Computed values

r2SCAN meta-GGA run on K3Pr2SmO6 [C2/m] finished: volume = 17.8 Å³/atom
r2SCAN + spin-orbit coupling run on LaFe2Ga2B [P4/mmm, No. 123] finished: magnetic anisotropy constant = 0.56 MJ/m³, magnetic anisotropy energy = 0.16 meV per magnetic atom
HSE06 hybrid DFT run on K3TlCe2Se6 [C2/m, No. 12] finished: calculated least direct gap = 1.19 eV, calculated band gap with spin-orbit coupling = 1.04 eV, calculated least direct gap with spin-orbit coupling = 1.04 eV
r2SCAN and HSE06 run on MgAuF6 [R-3] finished: strongest infrared line = 542 cm-1, strongest infrared line's intensity = 792 km/mol, total infrared intensity = 2110 km/mol, highest polar longitudinal frequency = 628 cm-1
r2SCAN meta-GGA run on Ti2RhIn [P4/mmm, No. 123] finished: bulk modulus = 131 GPa
HSE06 hybrid DFT run on SrPbO3 [Imma, No. 74] finished: calculated least direct gap = 1.12 eV [experiment: SrPbO3 (Pnma): band gap 1.76 eV (optical)]
PET-OMat-S (machine-learned potential) run on Mg3VRh4 [P4/mmm, No. 123] finished: volume = 14.8 Å³/atom
HISS run on cubic perovskite KNbO3, +1% strain along [001], no Poisson relaxation finished: calculated band gap = 3.49 eV
HSE06 hybrid DFT run on LiAcOBr2 [P4/nmm, No. 129] finished: calculated least direct gap = 5.29 eV, calculated band gap with spin-orbit coupling = 5.11 eV, calculated least direct gap with spin-orbit coupling = 5.11 eV
r2SCAN with HSE06 band edges run on CaMgB14 [Imma, No. 74], calcium vacancy (VCa), at the chemical potential limit most favorable to the defect finished: formation energy with Fermi level in mid gap = 0.65 eV
r2SCAN+rVV10 run on Sn2SeS3 [R-3m] finished: bulk modulus = 34 GPa
PBEsol+DMFT at 600 K with a fixed double counting, paramagnetic run on CaYFe4Si4 [P4/mmm, No. 123], double counting: fixed, bands: pbesol, kelvin: 600 finished: paramagnet's gap by DMFT = 0.0 eV, mass enhancement by DMFT = 1.53, electronic heat capacity coefficient γ by DMFT, per formula unit = 45.4 mJ/(mol K²), paramagnet's largest lasting local moment along one axis by DMFT = 0.46 μB, largest instantaneous local moment along one axis by DMFT = 1.73 μB
r2SCAN+rVV10 run on Ga4SnSb2Te [I-4, No. 82] finished: shear modulus = 31 GPa, Young's modulus = 76 GPa
r2SCAN meta-GGA run on HfNbMn [Imma, No. 74] finished: mean Bader charge (Hf) = 1.11 e, mean Bader charge (Nb) = -0.41 e, mean Bader charge (Mn) = -0.70 e
r2SCAN meta-GGA run on ZrTi3In2N2 [P3m1, No. 156] finished: shear modulus = 97.0 GPa, Young's modulus = 239 GPa, Poisson ratio = 0.23, density = 6.76 g/cm³, hydrostatic bulk modulus = 148 GPa, universal anisotropy index = 0.01
r2SCAN meta-GGA run on ScWN3 [C2/c, No. 15] finished: density = 6.44 g/cm³, cohesive energy = 6.41 eV/atom
r2SCAN meta-GGA run on beta-Ge3N4 [P63/m] finished: mean linear thermal expansion (1000 K) = 3.7 ppm/K, mean linear thermal expansion (1300 K) = 3.8 ppm/K
HSE06 hybrid DFT run on Co2PtNi2, (110)-oriented film, thickness: approx. 7 Å, indexing: ordered cell (remark: doubtful: the cells may be in different spin or electronic states, so their differences needn't come from the stated change) finished: work function = 4.48 eV
r2SCAN meta-GGA run on Ga2Ti7O6 [C2/m] finished: plasma frequency = 1.91 eV, rms Fermi velocity = 2.24 ×10⁵ m/s, resistivity times mean free path = 32.1 ×10⁻¹⁶ Ω m², lowest plasma frequency = 1.03 eV, highest plasma frequency = 2.48 eV, resistivity times mean free path along best axis = 19.0 ×10⁻¹⁶ Ω m²
PET-MAD-S 1.6 (machine-learned potential) run on Ga2AlAs3 [F222, No. 22] finished: highest zone-centre vibration of the computed cell = 294.2 cm⁻¹
r2SCAN meta-GGA run on Pd7P2Te [I4/mmm, No. 139] finished: states at the Fermi level per eV per atom of its element (Pd 4d) = 0.40, states at the Fermi level per eV per atom of its element (P 3p) = 0.53, states at the Fermi level per eV per atom of its element (Te 5s) = 0.070, states at the Fermi level per eV per atom of its element (Te 5p) = 0.67
r2SCAN + spin-orbit coupling run on Li2RaMnV2O8 [P-3, No. 147] finished: magnetic anisotropy constant = 0.041 MJ/m³, magnetic anisotropy energy = 0.045 meV per magnetic atom
r2SCAN meta-GGA run on BaMn2P2 [I4/mmm] finished: bulk modulus = 55 GPa
HSE06 hybrid DFT run on CuAu2InO6 [C2/c, No. 15] finished: calculated least direct gap = 2.10 eV, calculated band gap with spin-orbit coupling = 1.83 eV, calculated least direct gap with spin-orbit coupling = 2.04 eV
HSE06 hybrid DFT run on Ba2ZrMnO6 [Fm-3m] (remark: not the ground state) finished: magnetic moment = 0.30 μB/atom
r2SCAN meta-GGA run on NbIrAl [P-62m, No. 189] finished: shear modulus = 96.6 GPa, Young's modulus = 253 GPa, Poisson ratio = 0.31, density = 11.1 g/cm³, hydrostatic bulk modulus = 220 GPa, universal anisotropy index = 0.12
r2SCAN+U run on Ni15O28 [P-1, No. 2] finished: energy above hull = 139 meV/atom, density = 4.89 g/cm³
r2SCAN meta-GGA run on Gd2Cu2O2SeS [P4mm, No. 99] finished: effective density of valence states at 300 K = 9.1e+19 per cm³, distance to the next valence band of its spin = 0.00 eV, distance to the valence top of the other spin = 0.00 eV
r2SCANh run on Ag4Ga3Ru(SO4)8 [C2/m, No. 12] finished: volume = 12.4 Å³/atom
r2SCAN+rVV10 run on Ba2CdBiSb [Cmc21, No. 36] finished: electron density of states mass = 0.16 m_e, effective density of conduction states at 300 K = 1.6e+18 per cm³, distance to the next conduction band = 0.66 eV, hole mass = 0.34 m_e, hole density of states mass = 0.40 m_e, effective density of valence states at 300 K = 6.5e+18 per cm³
r2SCAN+rVV10 run on Sr2MgBiP [Cmc21, No. 36] finished: electrons per atom (filled shells, Bi 6s) = 1.8, band centre from the valence band top (filled shells, Bi 6s) = -10.14 eV, electrons per atom (filled shells, Bi 6p) = 4.9, band centre from the valence band top (filled shells, Bi 6p) = -1.47 eV, electrons per atom (filled shells, P 3p) = 4.9, band centre from the valence band top (filled shells, P 3p) = -1.74 eV
r2SCAN meta-GGA run on Ir2PdZn9 [P4/mmm, No. 123] finished: mean Bader charge (Ir) = -1.02 e, mean Bader charge (Pd) = -0.61 e, mean Bader charge (Zn) = 0.29 e